Q: What does r2SCAN meta-GGA give for zirconium cobalt germanide (ZrCo2Ge3) (I4/mmm)?
A: The volume is 15.1 Å³/atom.

Task: estimate the r2SCAN meta-GGA result for copper manganese oxide (CuMnO2) (P-1) (+1% uniaxial strain parallel to [100]).
Answer: largest spin moment on one atom 3.708 μB, energy relative to the unstrained cell 0.646 meV/atom and uniaxial stress, positive in tension 2.103 GPa
In the lab, unstrained CuMnO2 (triclinic, magnetically ordered, P-1) shows an ordered moment of 3.05 μB (powder, for Mn, earlier neutron diffraction).